Calculated properties

When MgCl2 (R-3m) is measured, the band gap is 9.2 eV. According to DD-RSH-CAM, chloromagnesite (magnesium chloride) has a bandgap calculated with the DD-RSH-CAM functional of 9.02 eV. According to GGA-PBEsol, paraelectric lithium niobate (biaxial ε∥ = -0.5%, (11-20) plane) has a ΔE vs. the undeformed cell of 0.673 meV atom⁻¹ and a mean in-plane normal stress in the tension-positive convention of -1.621 GPa. According to r²SCAN, CsFeSiO4 (space group Pna21) has a theoretical energy band gap of 2.77 eV. At the HSE06 level, Tl2AlF5 (space group P4/mmm, #123) shows a theoretical minimum vertical gap between the valence and conduction bands of 5.05 eV. According to r²SCAN, AgScSe2 (space group R3m, #160) has a formation energy per atom of -1.27 eV per atom. At the GGA-PBE level, KFeSe2 (space group C2/c, #15) shows a cell volume per atom of 28.2 Å³/atom. According to GGA-PBEsol, SrCa3O4 (space group Pm-3m) has a formation energy per atom of -2.97 eV per atom. According to GGA-PBE, Mg4Zn3O7 (space group R-3m) (R-3m order with 43% unlike pairs) has a reciprocal of the direction-averaged inverse hole effective mass of 1.133 m0 and a relative energy vs. R3m ordering of -1.430 meV atom⁻¹. At the r2SCAN+D4 level, hafnium nitride iodide (HfNI) (space group R-3m, #166) shows a net spin moment of 0.00 Bohr magnetons per atom. At the GW (G₀W₀@r2SCAN) level, SnP2Se6 (space group R3, #146) (start: r²SCAN) shows a theoretical energy band gap of 1.51 eV. Experimentally, In2O3 (R-3c) has an optical gap of 3.7 eV (corundum (α)). According to r²SCAN, corundum-type indium oxide (space group R-3c, #167) has a theoretical energy band gap of 1.77 eV. Measurements on CdS (P63mc) at ambient pressure find a hole mass of 0.8 m_e (300 K). According to PBE+D3, wurtzite cadmium sulfide (space group P6_3mc, #186) (pressure: 3 GPa) has a reciprocal of the direction-averaged inverse hole effective mass of 0.357 m0. Experimentally, BN (cubic (c-BN), F-43m) at ambient pressure has a shear modulus of 405 GPa. Experimentally, BN (hexagonal, P63/mmc) at ambient pressure has a Young's modulus of 84 GPa (ceramic). At the GGA-PBE level, w-BN (space group P63mc) (at 16 GPa) shows a Hill-averaged shear modulus GH of 410.0 GPa, a polycrystalline Young's modulus (Hill) of 933.0 GPa, a C11 of 1025 GPa, a C12 of 171.5 GPa and a C13 of 83.34 GPa. According to rev-vdW-DF2, perovskite KMgF3 (space group Pm-3m) has a net spin moment of 0.00 Bohr magnetons per atom. At the r²SCAN level, Lu2NbMoC4 (space group R-3m, #166) shows a net spin moment of 0.00 Bohr magnetons per atom. According to GGA-PBEsol, MgCu2Si2 (space group I4/mmm, #139) has a net spin moment of 0.00 Bohr magnetons per atom. At the PBE+D2 level, BAlN2 (space group R3m) shows a theoretical smallest valence-to-conduction band gap at the same k-point of 3.806 eV. At the r²SCAN level, Na3CoF6 (space group P21/c) shows a theoretical minimum vertical gap between the valence and conduction bands of 2.64 eV. As measured, HgS (F-43m) has an optical gap of 0.54 eV (film, absorption edge from transmission and reflection). According to PBE0, beta-mercury sulfide (space group F-43m, #216) (lattice parameters set to CdS values) has a theoretical energy band gap of 1.19 eV. According to r²SCAN, LiGe2N3 (space group C2/m, #12) has a formation energy per atom of -0.12 eV per atom. According to GGA-PBE, MgPd3 (space group I4/mmm, #139) has a formation energy per atom of -0.47 eV per atom. According to r2SCAN+D3(BJ), the (010) surface of Nb2O5 (space group Pmmn) (19.3 Å film) has a γ_surf of 0.93 J/m2. According to r2SCAN+U, LiFeRuO4 (space group Imma, #74) has a cell volume per atom of 10.6 Å³/atom. Experimentally, LaZn (Pm-3m) has a volume of 26.37 Å³/atom (diffraction). According to r²SCAN, LaZn (space group Pm-3m) has a cell volume per atom of 26.4 Å³/atom. According to HSE06, RbGaH2 (space group Pnma, #62) has a theoretical minimum vertical gap between the valence and conduction bands of 1.85 eV, a volumetric mass density of 3.18 g/cm3 and a decomposition energy (negative if stable) of -32 meV atom⁻¹. According to r2SCAN+rVV10, K2MnSbCl (space group P4/nmm, #129) has a splitting between the top two valence bands at the VBM of 0.00 eV, a minimum interband spacing to the next-higher band over near-edge electron states of 0.15 eV, a smallest energy separation to the next band among states near the valence band maximum of 0.00 eV, an energy separation between the CBM and the opposite-spin conduction band edge of 0.00 eV and a depth of the highest opposite-spin valence state below the valence band maximum of 0.00 eV. At the VASP (PBEsol) level, CuInSe2 with 30% CuGaSe2, doped with 10^17 cm⁻³ Zn, grown at 600 °C with anion share 1 and copper share 1 shows an acceptor binding energy of 0.0393 eV and a chemical-potential supersaturation of -0.799 eV. At the rev-vdW-DF2 level, a free-standing 2D crystal of tungstenite (tungsten disulfide) (space group P6_3/mmc, #194) (2L) shows a cleavage energy of 0.38 J/m2. When SiC (P63mc) is measured, the band gap is 3.3 eV (2H). According to HSE06, 2H-silicon carbide (space group P6_3mc, #186) has a theoretical energy band gap of 3.16 eV. Measurements on NbSbO4 (Pna21) find a refractive index of 2.4588 (stibiocolumbite, at 589 nm, greatest principal value, natural mineral, may contain Ta). At the an independent-particle absorption spectrum (r2SCAN, shifted to HSE06's gap) level, NbSbO4 (space group Pna21) shows a birefringence (λ = 589 nm) of 0.044, an index of refraction at 589 nm of 2.41 and a theoretical blueshift of the optical absorption onset from the electronic band gap of 0.10 eV. In experiments on YC2 (I4/mmm), the volume is 13.95 Å³/atom (diffraction) and the formation enthalpy is -26 kcal/mol (298.15 K). According to GGA-PBE, tetragonal YC2 (space group I4/mmm) (compare: mixture) has a volume per atom (PBE) of 13.96 Å³/atom and an energy of formation calculated with the PBE functional of -0.213 eV per atom. According to PBE+D3(BJ), a free-standing 2D crystal of VSn2PtS8 (space group P2, #3) (2L) (remark: doubtful: the cells may differ in a second way, such as a distortion that only some of them made, so their differences needn't come from the stated change) has a cleavage energy of 0.36 J/m2.